Compound; Space group; Case; Theory; Remark; Result; expt.
rhombohedral Mn4GeSe8; R-3m; -; DFT (r2SCAN); -; "Vzz at the Ge nucleus -1.26 ×10²¹ V/m²; Ge-site field-gradient asymmetry parameter 0.00; magnitude of CQ(Ge) 5.98 MHz; highest nuclear quadrupole resonance frequency of germanium 0.997 MHz"; -
LaScMgZn; P4mm; -; DFT (r2SCAN); -; "hyperbolic window width 0.00 eV; avg. Im ε_inter for λ from 800 to 2500 nm 43"; -
monoclinic Cs2B2S3O13; P21/c; -; DFT (r2SCAN); -; calculated minimum vertical gap between the valence and conduction bands 6.84 eV; -
tetragonal CuFe2InSe4; I-42m; -; DFT (r2SCAN); -; VB1–VB2 splitting in the spin channel of the VBM 0.68 eV; -
NiAs-type zirconium monotelluride; -; -; DFT (r2SCAN); -; cell volume per atom 24.1 A^3/atom; volume 22.49 Å³/atom (diffraction)
LuMnF5; C2/c; -; hybrid DFT (HSE06); -; calculated minimum vertical gap between the valence and conduction bands 5.41 eV; -
monoclinic EuSnS2; P21/c; -; r2SCAN+rVV10; -; total magnetic moment per atom 1.75 μB per atom; -
rhombohedral BiCd2ZrO6; R3; -; DFT (r2SCAN); -; total spin moment (SOC included) 0.90 μB per formula unit; -
tetragonal Hf4IrAu; P4/mmm; +3% strain applied along the [001] axis; DFT (r2SCAN); -; lowest q = 0 optical phonon frequency ν_opt (minus sign if imaginary) 62.54 cm-1; -
cubic Rb4NaHg3F12; Im-3m; -; DFT (r2SCAN); -; total spin moment (SOC included) 0.86 μB per formula unit; -
monoclinic FeGe2F6; C2/c; -; r2SCAN+U+rVV10; -; "mean Fe Bader volume 10.0 Å^3; mean Ge Bader volume 16.3 Å^3; mean F Bader volume 14.3 Å^3"; -
Y4Pt3Ga; Pmm2; +1% biaxial strain in the (001) plane; DFT (LDA); -; density of electronic states g(E) within roughly 0.2 eV on either side of the Fermi level 0.672 states/eV per atom; -
rhombohedral CaHfN2 (10-14) surface; R-3m; -; DFT (r2SCAN); -; r2SCAN molecular adsorption energy of NH3 -0.60 eV; -
amorphous Si80Al20 oxynitride with 71% N; -; -; r2SCAN+rVV10; "a learned potential made the glass; this method failed its lab check; its conductivities tend to be low"; "harmonic (Allen-Feldman) thermal conductivity at 100 K 0.489 W/m·K; harmonic (Allen-Feldman) thermal conductivity at 150 K 0.793 W/m·K; harmonic (Allen-Feldman) thermal conductivity at 200 K 1.03 W/m·K; harmonic (Allen-Feldman) thermal conductivity at 250 K 1.20 W/m·K; harmonic (Allen-Feldman) thermal conductivity at 400 K 1.52 W/m·K; harmonic (Allen-Feldman) thermal conductivity at 500 K 1.62 W/m·K"; -
orthorhombic In2GeS4; Pnma; point defect Sn_In, 4c site at fractional coordinates (0.07, 0.25, 0.1), growth optimized for forming this defect; r2SCAN with HSE06 band edges; -; "defect formation energy of the +1 charge state for EF at the valence band edge -0.27 eV; defect formation energy of the -1 charge state for EF at the valence band edge 1.72 eV"; -
rhombohedral Ti2Fe3As2; R3m; -; DFT (r2SCAN); -; calculated energy band gap 0.97 eV; -
PdGe; P63/mmc; -; DFT (r2SCAN); -; "Vzz at the Pd nucleus -7.08 ×10²¹ V/m²; Pd-site field-gradient asymmetry parameter 0.00; magnitude of CQ(Pd) 113 MHz; highest nuclear quadrupole resonance frequency of palladium 33.9 MHz; Vzz at the Ge nucleus -0.32 ×10²¹ V/m²; Ge-site field-gradient asymmetry parameter 0.00"; -
monoclinic Sr3Sn2N2; P21/m; -; r2SCAN+rVV10; -; "Im ε_inter at ħω = 3 eV 7.3; Im ε_inter at ħω = 5 eV 6.0"; -
tetragonal Y2CrO6; I-42m; -; DFT (r2SCAN); -; "mn* parallel to the (001) plane 1.7 m_0; electron m* (∥ c) 3.5 m_0"; -
hexagonal Hf2IrAl3; P63/mmc; -; DFT (r2SCAN); -; "bare Drude plasma energy 3.44 eV; smallest eigenvalue of the unscreened plasma frequency tensor 2.34 eV; energy of the lowest plasmon mode 18.61 eV; absorptance averaged over the solar spectrum in the opaque limit 47 %; daylight transmission at 10 nm thickness 24 %; hyperbolic window width 0.00 eV"; -
monoclinic Ba3Zn2O5; C2/m; -; DFT (r2SCAN); -; ΔHf -2.34 eV/atom; -
Y3NiPt2In3; P-62m; -; DFT (r2SCAN); -; maximum ρλ over the transport axes 21.0 ×10⁻¹⁶ Ω m²; -
AuCu3-type USn3; -; -; DFT (r2SCAN); -; U-projected spin moment magnitude from a calculation with spin-orbit coupling 2.30 μ_B; -
orthorhombic NaNiPaSe3; Cmcm; -; DFT (r2SCAN); -; "calculated minimum vertical gap between the valence and conduction bands 0.58 eV; calculated band gap with SOC 0.36 eV"; -
monoclinic K3Al2As3; P21/m; point defect Pr_K, Wyckoff 2e, fractional coordinates (0.03, 0.25, 0.15), defect formation energy minimized over allowed chemical potentials; r2SCAN+rVV10 with HSE06 band edges; further charges may be stable; "defect formation energy of the +2 charge state for EF at the valence band edge -0.05 eV; defect formation energy of the +1 charge state for EF at the valence band edge 1.15 eV; defect formation energy of the 0 charge state for EF at the valence band edge 2.76 eV; defect formation energy of the -3 charge state for EF at the valence band edge 9.37 eV; defect formation energy of the -4 charge state for EF at the valence band edge 11.98 eV"; -
Sc4GeSe2S; P2/m; -; DFT (LDA); -; ΔHf -1.71 eV/atom; -
α-elemental boron; R-3m; at 2.5 GPa; PET-OMAD-S (machine-learned potential); -; bulk elastic modulus 203 GPa; B (alpha-B, rhombohedral, R-3m): bulk modulus 224 GPa (single crystal, single-crystal XRD under pressure)
Sr5LaTe6; C2/m; -; r2SCAN+rVV10; -; "La 5d electron count per atom (filled states) 2.1; La 4f electron count per atom (filled states) 0.2; DOS-weighted average of E − EF over occupied La 4f states -3.02 eV; Te 5s electron count per atom (filled states) 1.8; DOS-weighted average of E − EF over occupied Te 5s states -12.12 eV; Te 5p electron count per atom (filled states) 5.2"; -
hexagonal K5AuP2; P63/mmc; -; HSE06+SOC; -; thermopower S (undoped, T = 900 K) -596 μV/K; -
TiMo2TaS8; P-6m2; Se substituting for S (site 1 of 4), 12.5% Se; r2SCAN+rVV10; -; density of electronic states g(E) within roughly 0.4 eV on either side of the Fermi level 0.303 states/eV per atom; -
triclinic AgPdF6; P-1; -; DFT (r2SCAN); -; "fractional change in magnetic moment per fractional change in volume 0.14; bulk modulus B 34.1 GPa"; -
Ba6PI3Br2; C2/m; -; r2SCAN+rVV10; -; "shortest Ba–P distance 3.12 Å; shortest Ba–Br distance 3.28 Å; shortest Ba–I distance 3.49 Å"; -